First-principles data

Compound	Symmetry	Case	Method	Remark	Result	experiment
Ni$_6$WTa	No. 25	-	r2SCAN	-	elastic constant (C44) 101 GPa; elastic constant (C55) 79.3 GPa; elastic constant (C66) 66.1 GPa	-
In$_5$NAs$_4$	No. 82	-	PBEsol	-	theoretical gap between filled and empty levels 0.000 eV	-
Rb$_2$I$_3$BrF$_2$	No. 63	50% unlike-species pairs, Amm2 ordering	r2SCAN	-	electron effective mass 0.41 electron masses	-
anti-NiAs-type chromium(I) hydride	-	-	r²SCAN+D4	-	formation energy 0.0 eV per atom	formation enthalpy -6 kJ/mol (298 to 423 K)
AlN (aluminium nitride)	No. 160	-0.8% strain applied along the [0001] axis	PBEsol	-	lowest optical phonon at the zone centre (negative if imaginary) 137.6 cm⁻¹; mean lattice thermal conductivity at 300 K 209.1 W/(m K); lattice thermal conductivity across the c axis at 300 K 230.8 W/(m K); mean lattice thermal conductivity at 300 K with a single isotope of each element 209.3 W/(m K)	unstrained AlN (P63mc): thermal conductivity 285 W/(m K) (295 K); unstrained AlN (phase not stated): thermal conductivity 266 W/(m K) (ceramic, 293 K, sintered 96 h at 1900 C with Y2O3, grain boundary phase eliminated, 0.04 wt% O, laser flash)
V4SiTe4S4	F-43m	-	r2SCAN	-	electron density of states mass 1.3 m_e; effective density of conduction states at 300 K 3.6e+19 per cm³; distance to the next conduction band of its spin 0.16 eV; hole mass 3.3 m_e; hole density of states mass 3.7 m_e; effective density of valence states at 300 K 1.8e+20 per cm³	-
Fe-B-Zr amorphous alloy (17 at.% B and 11 at.% Zr, balance Fe)	-	-	r2SCAN	a learned potential made the glass	density 7.252 g/cm³; formation energy 0.001 eV/atom	-
AlBiS$_2$	No. 156	-	r²SCAN+rVV10	-	field gradient Vzz (Bi) 70.3 ×10²¹ V/m²; field gradient's asymmetry (Bi) 0.00; quadrupole coupling size (Bi) 717 MHz; highest NQR line (Bi) 120 MHz; field gradient Vzz (Al) 0.23 ×10²¹ V/m²; field gradient's asymmetry (Al) 0.00	-
Zr$_4$GeSi	No. 97	-	HSE06	-	density of states within about 0.2 eV of the Fermi level 0.394 states/eV per atom	-
LaCsCl$_4$	No. 62	-	r²SCAN+rVV10	-	mean Bader charge (Cs) 0.86 e; mean Bader charge (La) 2.15 e; mean Bader charge (Cl) -0.75 e	-
Li2O	Fm-3m	+4.5% shear strain between [001] and [110]	PET-OMat-S+D3(BJ) (machine-learned potential)	-	energy relative to the unstrained cell 3.415 meV/atom; shear stress 3.173 GPa	-
Th$_2$O(PO$_4$)$_2$ (dithorium oxide phosphate)	No. 64	La$_\text{Th}$, under the most favorable growth conditions for the defect	r²SCAN with HSE06 band edges	-	formation energy with Fermi level in mid gap 0.47 eV	-
Ni$_5$LaB$_2$	No. 71	-	r2SCAN	-	plasma frequency 3.94 eV; rms Fermi velocity 4.08 ×10⁵ m/s; resistivity times mean free path 13.5 ×10⁻¹⁶ Ω m²; lowest plasma frequency 3.25 eV; highest plasma frequency 4.38 eV; resistivity times mean free path along best axis 11.7 ×10⁻¹⁶ Ω m²	-
AmK$_3$O$_4$	No. 13	-	r2SCAN	-	mean Bader basin volume (K) 19.8 Å³; mean Bader basin volume (Am) 15.3 Å³; mean Bader basin volume (O) 16.5 Å³	-
PtTa	No. 129	-1.5% (100) biaxial strain	PBEsol	without LO-TO splitting	highest zone-center phonon 183 cm⁻¹	-
PtBr$_2$Cl$_2$	No. 65	-	r²SCAN+rVV10 shifted to the HSE06 gap	-	refractive index at long wavelengths 2.73; electronic permittivity 7.47; refractive index at 589 nm 3.76; birefringence at long wavelengths 0.383; birefringence at 589 nm 1.075; onset of direct absorption at 1 per μm 1.93 eV	PtBr2Cl2 (phase not stated): refractive index 2.07 (at 589 nm)
PdLaCa$_2$	No. 62	-	r2SCAN	-	resistivity times mean free path along worst axis 43.4 ×10⁻¹⁶ Ω m²; spin polarisation of current -6 %	-
Zn$_4$NaAs$_3$	No. 166	holes	HSE06+SOC	-	Seebeck coefficient at 300 K (doping 1e+18 per cm³) 358 μV/K; Seebeck coefficient at 300 K (doping 1e+19 per cm³) 184 μV/K; Seebeck coefficient at 300 K (doping 1e+20 per cm³) 83 μV/K; Seebeck coefficient at 300 K (doping 1e+21 per cm³) 22 μV/K	-
NiMgF$_5$	No. 14	at a temperature of 300 K	r²SCAN+U	-	cubic forces at classical thermal displacements percent of harmonic 18; four phonon percent of heat carrying phonons scattering 10; tunnelling percent of conductivity 20	-
CuAg$_2$S$_2$	No. 14	-	r2SCAN	-	density of states within about 0.2 eV of the Fermi level 0.380 states/eV per atom	-
Sn$_2$CdMgK$_4$	No. 187	Ba$_\text{K}$ (next to 4 K, 3 Mg and 4 Sn), 1 out of 16	PBEsol	doubtful	substitution energy -0.6 eV	-
AlZnZr$_2$	No. 65	-	PBEsol+SOC	doubtful: it includes the strain energy of another functional's geometry	formation energy -0.4 eV per atom	-
Co4Pt	Imma	-	r2SCAN	elastically unstable	density 12 g/cm³	-
C$_{22}$H$_{10}$O$_4$	No. 2	-	r²SCAN+rVV10	-	electron mass (at 24° from [110]) 0.99 m_e; electron mass (at 18° from [1−1−1]) 2.6 m_e; electron mass (at 13° from [1−11]) 5.8 m_e	-